Within r²SCAN+U, hexagonal tungsten bronze FeF3 (T = 600 K) is found to have a median phonon MFP for thermal transport of 2.5 nm, a median velocity of the phonons responsible for heat conduction of 2.5 km/s and a median τph (heat carriers) of 1.1 ps.
Within r²SCAN+rVV10 with HSE06 band edges, a hydrogen interstitial (H_i) in Ge8Se7S (P-1, #2) is found to have a (+1/−1) defect level above the top of the valence band of 0.74 eV and a (+1/−1) defect level below the bottom of the conduction band of 0.67 eV.
PtCa2Si3 (P6/mmm, #191) was studied in r2SCAN meta-GGA, where its atomic volume equals 20.6 A^3/atom.
NaRb5O2Se (P4/mmm, #123) was studied in r²SCAN with spin–orbit coupling, where its valence-band spin splitting equals 0.00 meV, its linear spin-splitting coefficient for holes equals 0.00 eV Å, its conduction-band spin splitting equals 0.00 meV and its conduction-band spin-splitting coefficient α equals 0.00 eV Å.
B3 ZnO (under +1.12% shear between [001] and [110]) was studied in PBEsol+D3(BJ), where its theoretical direct gap Eg,dir equals 0.603 eV. As measured, unstrained ZnO (zinc blende, F-43m) has a band gap of 3.27 eV.
Fe7Pb7F34 (P-1, #2) was studied in r²SCAN+U shifted to the HSE06 gap, where its n (λ = 589 nm, E at 9° to a) equals 1.75, its 589 nm refractive index for polarization 54° off the c-axis equals 1.76 and its real part of the refractive index at 589 nm with the electric field 39° off the b axis equals 1.78.
Within r²SCAN+U, γ-MnO2 (C2/m, #12) is found to have a valence-band effective DOS at 300 K of 1.1e+20 per cm³, a valence-band separation Ev1 − Ev2 within the VBM spin channel of 0.55 eV and a splitting between the highest spin-up and highest spin-down valence states of 0.32 eV.
Within vdW-DF3-opt2, LaTe3 (Cmcm, #63) is found to have a lattice parameter a of 4.407 Å, a b lattice parameter of 26.253 Å and a c of 4.408 Å. In experiments on it, a = 4.405, c = 4.42 Å (on the paper's own axes).
SnMgCd8S2Te4Se4 (P2/m, #10) was studied in PET-OMat-S (machine-learned potential), where its Debye temperature from elastic constants equals 216.8 K.
YHfIr2 (P4/mmm) was studied in MACE-MPA-0 (machine-learned potential), where its atomic volume equals 19.0 A^3/atom.
A phosphorus dopant on a silicon site (P_Si) in L21 TiFe2Si (in the growth environment that most promotes this defect) was studied in r²SCAN with HSE06 band edges, where its defect formation energy at mid-gap equals 1.50 eV.
BiGaCoLa2 (P4/mmm, #123) was studied in r²SCAN+rVV10, where its number of 5d electrons per lanthanum atom in filled states equals 2.2, its occupied La 5d band center relative to the Fermi level equals -2.46 eV, its number of 4f electrons per lanthanum atom in filled states equals 0.2, its occupied La 4f band center relative to the Fermi level equals -1.63 eV, its number of 3d electrons per cobalt atom in filled states equals 7.9 and its occupied Co 3d band center relative to the Fermi level equals -2.09 eV.